First-principles data

According to HSE06, Ge2P2S6 in P21/c has a calculated direct band gap of 2.80 eV and a calculated electronic band gap Eg with SOC included of 2.79 eV. At the HSE06 level, Na2(OH)Cl in P21/m shows a calculated direct band gap of 5.65 eV and a calculated electronic band gap Eg with SOC included of 5.65 eV. According to HSE06, KBi(CO3)2 in C2/c has a calculated direct band gap of 5.87 eV, a calculated electronic band gap Eg with SOC included of 4.69 eV and a calculated min. direct gap (incl. SOC) of 4.72 eV. According to HSE06, C10H8FNO2S in P-1 has a calculated direct band gap of 5.15 eV and a calculated electronic band gap Eg with SOC included of 5.09 eV. At the HSE06 level, MgNi2O4 in Pbcm shows a calculated direct band gap of 1.63 eV. According to HSE06, RhSBr in F-43m has a calculated direct band gap of 2.07 eV and a calculated electronic band gap Eg with SOC included of 2.01 eV. At the HSE06 level, Fr2NaLuBr6 in Fm-3m shows a calculated direct band gap of 5.58 eV, a calculated electronic band gap Eg with SOC included of 5.47 eV and a calculated min. direct gap (incl. SOC) of 5.47 eV. At the HSE06 level, Ta2Si4O13 in P321 shows a calculated direct band gap of 6.28 eV and a calculated electronic band gap Eg with SOC included of 6.14 eV. According to r2SCANh, HfSn2S4 in Pnma has a calculated direct band gap of 1.78 eV, a density ρ of 5.27 g/cm^3 and a formation energy with respect to competing phases of 32 meV atom⁻¹. According to r2SCAN+U, CaFeV(P2O7)2 in P1 has a calculated direct band gap of 1.27 eV. At the HSE06 level, La4YN5 in I4 shows a calculated direct band gap of 1.02 eV and a calculated electronic band gap Eg with SOC included of 0.93 eV. As measured, Na3NbO4 (form A, monoclinic, C2/m) has a density of 3.84 g/cm³ (X-ray density, Z = 8, X-ray powder diffraction). At the HSEsol level, sodium orthoniobate in P2/c shows a calculated direct band gap of 5.73 eV, a calculated electronic band gap Eg with SOC included of 5.67 eV, a density ρ of 3.97 g/cm^3 and a formation energy with respect to competing phases of 9 meV atom⁻¹. According to HSE06, Ca2As3 in P2/c has a calculated direct band gap of 0.91 eV. At the HSE06 level, Mg2InGaI6 in P21/m shows a calculated direct band gap of 3.20 eV and a calculated electronic band gap Eg with SOC included of 2.69 eV. At the r2SCAN level, LaAc(AsO4)2 in I-4m2 shows a calculated direct band gap of 4.79 eV and a calculated electronic band gap Eg with SOC included of 4.71 eV. According to HSE06, Ag2HgSiSeS3 in Cm has a calculated direct band gap of 1.54 eV, a density ρ of 5.50 g/cm^3 and a formation energy with respect to competing phases of 26 meV atom⁻¹. At the HSE06 level, Al3BN4 in Cm shows a calculated direct band gap of 5.31 eV. In experiments on Ca3Mn2O7 (Cmc21), the band gap is 1.29 eV (polycrystal, 295 K, diffuse reflectance). At the HSE06 level, orthorhombic Ca3Mn2O7 in Cmc21 shows a calculated direct band gap of 2.68 eV. According to HSE06, NaMnICl2 in P21/m has a calculated direct band gap of 4.40 eV and a calculated electronic band gap Eg with SOC included of 4.24 eV. At the HSE06 level, Cs2AsBr5 in I4mm shows a calculated direct band gap of 3.59 eV and a calculated electronic band gap Eg with SOC included of 3.31 eV. At the r2SCAN+U level, Ba2Fe(HP2O7)(P2O7) in P1 shows a calculated direct band gap of 3.06 eV. In the lab, C (Immm) shows a density of 2.25 g/cm³ (3D-polymerized body-centred orthorhombic, phase C, polycrystal, quenched from 13 GPa, 670 K, direct density measurement). In the lab, C (diamond, Fd-3m) shows a smallest direct gap of 7.02 eV (single crystal, 295 K, reflectance). According to HSE06+D3, carbon in Immm has a calculated direct band gap of 1.57 eV, a density ρ of 1.94 g/cm^3 and a formation energy with respect to competing phases of 428 meV atom⁻¹. According to HSE06, NaCuCoO4 in P2/m has a calculated direct band gap of 0.63 eV. At the r2SCAN level, CsTlBe2F8 in C2/m shows a calculated direct band gap of 3.98 eV and a calculated electronic band gap Eg with SOC included of 3.93 eV.